GGA-PBEsol run on CsKLi2ZrSe4 (space group P2) finished: lowest optical-branch frequency at the BZ center (negative for an imaginary mode) = 23.40 1/cm, mean electronic dielectric constant ε∞ = 4.244, static refractive index n(0) averaged over directions = 2.060
BEEF-vdW run on Hf6MoWCo4 (space group I4/mmm) finished: lowest optical-branch frequency at the BZ center (negative for an imaginary mode) = 57.53 1/cm
GFN1-xTB (tight binding) run on tetragonal In4NP2As (space group P-4m2, #115) finished: lowest optical-branch frequency at the BZ center (negative for an imaginary mode) = 24.59 1/cm
PET-OMat-S (machine-learned potential) run on layered hexagonal MgMoN2, +1.6% biaxial strain in the (11-20) plane finished: lowest optical-branch frequency at the BZ center (negative for an imaginary mode) = 106.0 1/cm, average lattice thermal conductivity at 300 K = 40.51 W/mK, lattice thermal conductivity κ⊥ (normal to c) at 300 K = 52.31 W/mK, κph ∥ c at 300 K = 16.93 W/mK, directionally averaged lattice thermal conductivity at 300 K without isotope scattering = 47.60 W/mK
PET-OMat-S (machine-learned potential) run on trigonal Fe7RhNi2 intermetallic (space group P3m1, #156) finished: lowest optical-branch frequency at the BZ center (negative for an imaginary mode) = 50.94 1/cm
rVV10 run on hcp Ar, at 8 GPa finished: lowest optical-branch frequency at the BZ center (negative for an imaginary mode) = 83.53 1/cm
GGA-PBEsol run on tetragonal Cs2K2OBr2 (space group I4/mmm, #139) finished: lowest optical-branch frequency at the BZ center (negative for an imaginary mode) = 34.55 1/cm, mean electronic dielectric constant ε∞ = 2.959, static refractive index n(0) averaged over directions = 1.720
HSE run on trigonal Sc3Te2Se (space group P-3m1, #164), -4.5% uniaxial strain along [0001] finished: lowest optical-branch frequency at the BZ center (negative for an imaginary mode) = 102.4 1/cm
HISS run on ramsdellite TiO2 (space group Pnma, #62) finished: lowest optical-branch frequency at the BZ center (negative for an imaginary mode) = 47.74 1/cm
PET-OMat-S (machine-learned potential) run on tetragonal TiRu2Al3 intermetallic (space group P4/mmm, #123) finished: lowest optical-branch frequency at the BZ center (negative for an imaginary mode) = 111.7 1/cm
AM05 run on trigonal FrRbAg2Te2 (francium rubidium silver telluride) (space group P-3m1, #164) finished: lowest optical-branch frequency at the BZ center (negative for an imaginary mode) = 31.82 1/cm
GGA-PBEsol run on rhombohedral GaGeAs (space group R-3m, #166), on the lattice of GaGeSb finished: lowest optical-branch frequency at the BZ center (negative for an imaginary mode) = 52.77 1/cm
GGA-PBEsol run on Y4SiGeS2 (space group I-4m2) finished: lowest optical-branch frequency at the BZ center (negative for an imaginary mode) = 98.21 1/cm, ρph(300 K) in the ab plane = 33.55 μΩ·cm, c-axis ρe-ph at 300 K = 33.40 μΩ·cm, λep = 0.156, mean free path le of conduction electrons at 300 K = 13.59 nm
PET-MAD-S 1.6 (machine-learned potential) run on hexagonal AgAuAl2O4 (silver gold aluminum oxide) (space group P-6m2, #187) finished: lowest optical-branch frequency at the BZ center (negative for an imaginary mode) = 57.31 1/cm, average lattice thermal conductivity at 300 K = 36.96 W/mK, lattice thermal conductivity κ⊥ (normal to c) at 300 K = 42.62 W/mK, κph ∥ c at 300 K = 25.64 W/mK, directionally averaged lattice thermal conductivity at 300 K without isotope scattering = 37.23 W/mK
r2SCAN+D3(BJ)-ATM run on tetragonal LiLa2AuO2Se2 (space group P-4m2, #115), +0.8% biaxial strain in the (001) plane finished: lowest optical-branch frequency at the BZ center (negative for an imaginary mode) = 21.95 1/cm, mean electronic dielectric constant ε∞ = 6.865, static refractive index n(0) averaged over directions = 2.620
PET-MAD-S 1.6 (machine-learned potential) run on triclinic KScGeBr3Cl3 (space group P1, #1) finished: lowest optical-branch frequency at the BZ center (negative for an imaginary mode) = 22.24 1/cm
r²SCAN run on tetragonal Cs3Cd2Cl7 (cesium cadmium chloride) (space group I4/mmm, #139) finished: lowest optical-branch frequency at the BZ center (negative for an imaginary mode) = 28.38 1/cm, mean electronic dielectric constant ε∞ = 2.902, static refractive index n(0) averaged over directions = 1.704, Δn (ne − no) = -0.020
GGA-PBEsol run on Al3PAs2 (space group Imm2) finished: lowest optical-branch frequency at the BZ center (negative for an imaginary mode) = 91.72 1/cm, average lattice thermal conductivity at 300 K = 44.13 W/mK, directionally averaged lattice thermal conductivity at 300 K without isotope scattering = 44.13 W/mK, mean electronic dielectric constant ε∞ = 9.139, static refractive index n(0) averaged over directions = 3.023
GGA-PBEsol run on rhombohedral NaGaO2 (sodium gallium oxide) (space group R-3m, #166), +1% biaxial strain in the (0001) plane finished: lowest optical-branch frequency at the BZ center (negative for an imaginary mode) = 166.4 1/cm, mean electronic dielectric constant ε∞ = 3.606, static refractive index n(0) averaged over directions = 1.899, Δn (ne − no) = -0.203
HSE run on tetragonal NbCoRuSi2 (niobium cobalt ruthenium silicide) (space group I-4m2, #119) (remark: doubtful: the cells may be in different spin or electronic states, so their differences needn't come from the stated change) finished: lowest optical-branch frequency at the BZ center (negative for an imaginary mode) = 89.54 1/cm
r²SCAN run on rhombohedral CsNbCl6 (cesium niobium chloride) (space group R-3, #148) finished: lowest optical-branch frequency at the BZ center (negative for an imaginary mode) = 43.06 1/cm
r²SCAN run on orthorhombic Pt5Pb intermetallic (space group Cmmm, #65) finished: lowest optical-branch frequency at the BZ center (negative for an imaginary mode) = 52.69 1/cm
r²SCAN run on tetragonal CsCaH2F (space group P4/mmm, #123) finished: lowest optical-branch frequency at the BZ center (negative for an imaginary mode) = 95.64 1/cm, mean electronic dielectric constant ε∞ = 2.896, static refractive index n(0) averaged over directions = 1.702, Δn (ne − no) = -0.009
r²SCAN run on orthorhombic Mg2Cd3S2Te3 (space group Imm2, #44) finished: lowest optical-branch frequency at the BZ center (negative for an imaginary mode) = 33.22 1/cm
PET-OMAD-S (machine-learned potential) run on rhombohedral CdAlSbS (space group R3m, #160) finished: lowest optical-branch frequency at the BZ center (negative for an imaginary mode) = 44.51 1/cm
r2SCAN+D3(BJ)-ATM run on CdSiN2 (space group I-42d), at 20 GPa finished: lowest optical-branch frequency at the BZ center (negative for an imaginary mode) = 135.0 1/cm, mean electronic dielectric constant ε∞ = 5.139, static refractive index n(0) averaged over directions = 2.267, Δn (ne − no) = -0.057
HSE run on triclinic BaAg2GeSSe3 (space group P1, #1), +2% uniaxial strain along [100], other dimensions held finished: lowest optical-branch frequency at the BZ center (negative for an imaginary mode) = 31.95 1/cm
PET-MAD-S 1.6 (machine-learned potential) run on Mg3PdZn2 (space group P4/mmm) finished: lowest optical-branch frequency at the BZ center (negative for an imaginary mode) = 93.17 1/cm
EAM (force field) run on tetragonal Ta2WMo intermetallic (space group P4mm, #99) finished: lowest optical-branch frequency at the BZ center (negative for an imaginary mode) = 111.4 1/cm
GGA-PBEsol run on cinnabar CdTe finished: lowest optical-branch frequency at the BZ center (negative for an imaginary mode) = 15.28 1/cm, average lattice thermal conductivity at 300 K = 1.089 W/mK, lattice thermal conductivity κ⊥ (normal to c) at 300 K = 0.974 W/mK, κph ∥ c at 300 K = 1.320 W/mK, directionally averaged lattice thermal conductivity at 300 K without isotope scattering = 1.094 W/mK [experiment: CdTe (F-43m): thermal conductivity 0.06 W/(cm K), or 6 W/(m K) (298 K, approximate value), thermal conductivity 7.5 W/(m K) (300 K); CdTe (sphalerite, F-43m): thermal conductivity 5.85 W/(m K) (300 K)]
GGA-PBEsol run on hexagonal Zr3Ti3Ge2Si (space group P-62m, #189) finished: lowest optical-branch frequency at the BZ center (negative for an imaginary mode) = 142.8 1/cm, ρph(300 K) in the ab plane = 79.38 μΩ·cm, c-axis ρe-ph at 300 K = 22.12 μΩ·cm, λep = 0.246, mean free path le of conduction electrons at 300 K = 5.913 nm
GFN1-xTB (tight binding) run on 4H hexagonal Ag, -1.2% uniaxial strain along [11-20] finished: lowest optical-branch frequency at the BZ center (negative for an imaginary mode) = 44.46 1/cm